DFT results

formula & space group & functional & isochoric heat capacity (50 K) [J/(mol K)] & isochoric heat capacity (100 K) [J/(mol K)] & isochoric heat capacity (200 K) [J/(mol K)] & isochoric heat capacity (298 K) [J/(mol K)] & isochoric heat capacity (600 K) [J/(mol K)] & isochoric heat capacity (1000 K) [J/(mol K)] & measured \\
\hline
IrCa$_{3}$SrO$_{6}$ & C2, No. 5 & r2SCAN & 33 & 101 & 188 & 227 & 261 & 270 & - \\
ordered BeSiAs$_{1.5}$P$_{0.5}$ & C2, No. 5 & r2SCAN & 12.8 & 34.0 & 64.4 & 79.6 & 94.0 & 97.6 & - \\
Mg$_{2}$BaF$_{6}$ & P4/mmm, No. 123 & r2SCAN & 32.4 & 91.8 & 162.9 & 191.7 & 215.1 & 221.4 & - \\
Cu7Si & Fm-3m & r2SCAN & 45.6 & 120.0 & 172.8 & 186.4 & 196.0 & 198.4 & - \\
double perovskite NbInBa$_{2}$O$_{6}$ & - & r2SCAN & 46 & 107 & 175 & 206 & 236 & 244 & - \\
CrTeS & P3m1, No. 156 & r2SCAN+rVV10 & 23.1 & 44.7 & 63.3 & 69.0 & 73.2 & 74.4 & - \\
B2 MgSc & Pm-3m, No. 221 & r2SCAN & 11.2 & 29.2 & 42.8 & 46.4 & 49.0 & 49.6 & - \\
ε-MoO$_{3}$ & - & r2SCAN+rVV10 & 10.4 & 30.4 & 57.6 & 71.6 & 89.6 & 95.6 & MoO3 (Pnma): heat capacity = 74.98 J/(mol K) (298 K) \\
WO$_{2}$ & Fm-3m, No. 225 & r2SCAN+U & 5.1 & 17.4 & 39.0 & 52.8 & 68.1 & 72.3 & WO2 (P21/c): heat capacity = 56.1 J/(mol K) (298.15 K, evaluated compilation) \\
Ag4Sn3Se8 & R-3m & r2SCAN+rVV10 & 174 & 290 & 350 & 363 & 370 & 374 & - \\
Rb2ZnH4 & Pnma & r2SCAN & 49.7 & 70.7 & 94.5 & 112.0 & 143.5 & 160.3 & - \\
MgSO3·6H2O & R3 & r2SCAN+rVV10 & 48 & 113 & 207 & 276 & 386 & 453 & - \\
Ba3Ta2MoO9 & P-3m1 & r2SCAN+U & 61 & 148 & 255 & 306 & 354 & 366 & - \\
Tb2SiO4Se & Pbcm & r2SCAN & 33.6 & 75.2 & 124.0 & 150.4 & 182.4 & 192.8 & - \\
In$_{2}$ZnSe$_{2}$S$_{2}$ & P1, No. 1 & r2SCAN+rVV10 & 58.1 & 108.5 & 150.5 & 162.4 & 171.5 & 173.6 & - \\
Zn(AsF6)F & Imma & r2SCAN & 45.0 & 86.4 & 144.9 & 176.4 & 209.7 & 218.7 & - \\
löllingite (FeAs$_{2}$) & - & r2SCAN & 9.0 & 34.2 & 59.4 & 67.2 & 72.9 & 74.1 & heat capacity = 17.8 cal/(mol K) (283 to 373 K) \\
Pt$_{2}$CuS$_{4}$ & P2/m, No. 10 & r2SCAN & 35.0 & 81.9 & 135.8 & 154.7 & 169.4 & 172.9 & - \\
CuSeO$_{3}$·2H$_{2}$O & P2$_{1}$2$_{1}$2$_{1}$, No. 19 & r2SCAN & 30 & 70 & 124 & 158 & 207 & 232 & - \\
K4Al3Si3O12Cl & P-43n & r2SCAN & 78 & 191 & 324 & 402 & 508 & 547 & - \\
ZnSr$_{2}$Si$_{2}$O$_{7}$ & P-42$_{1}$m, No. 113 & r2SCAN & 41 & 100 & 172 & 214 & 268 & 287 & - \\
NiInCr4Se8 & F-43m & r2SCAN & 92 & 213 & 302 & 328 & 343 & 347 & - \\
zircon-type ScVO4 & I41/amd & r2SCAN & 13.2 & 45.6 & 88.2 & 109.2 & 135.6 & 144.0 & - \\
InScAg$_{2}$O$_{4}$ & P-3m1, No. 164 & r2SCAN & 41.6 & 79.2 & 134.4 & 162.4 & 188.8 & 195.2 & - \\
kononovite (NaMgSO$_{4}$F) & - & r2SCAN & 23.2 & 62.4 & 110.4 & 137.6 & 175.2 & 189.6 & - \\
WMgO$_{4}$ & Pbcn, No. 60 & r2SCAN & 12.6 & 39.6 & 84.0 & 108.0 & 135.6 & 144.0 & WMgO4 (P2/c): heat capacity = 26.14 cal/(mol K) (298 K) \\
Mo$_{3}$Lu$_{2}$O$_{12}$ & C2/c, No. 15 & r2SCAN & 60 & 144 & 253 & 313 & 386 & 408 & - \\
Sr2Ru3O8 & C2/m & r2SCAN & 40 & 104 & 202 & 254 & 303 & 316 & - \\
MnGeS$_{3}$ & P2$_{1}$/c, No. 14 & r2SCAN+rVV10 & 31.0 & 64.5 & 99.0 & 111.5 & 121.0 & 123.5 & - \\
CuRbC$_{2}$ & P4$_{2}$/mmc, No. 131 & r2SCAN & 34.8 & 52.0 & 71.2 & 79.6 & 89.6 & 94.4 & - \\
Nowotny–Juza CdLiAs & - & r2SCAN & 23.1 & 46.5 & 64.8 & 69.9 & 73.5 & 74.4 & - \\
CoRuF6 & R-3 & r2SCAN+U & 29.6 & 78.4 & 137.6 & 164.8 & 189.6 & 196.0 & - \\